[r2SCAN] CrCoIr6 [P-6m2]: atomic volume = 13.7 Å³ per atom
[SCAN+rVV10] TiNbAu [P4/nmm]: atomic volume = 16.9 Å³ per atom
[r2SCAN] KCuH3 [I4/mmm]: atomic volume = 11.9 Å³ per atom
[r2SCAN] lisitsynite (KSi2BO6): atomic volume = 12.2 Å³ per atom [observed: volume = 12.23 Å³/atom (diffraction)]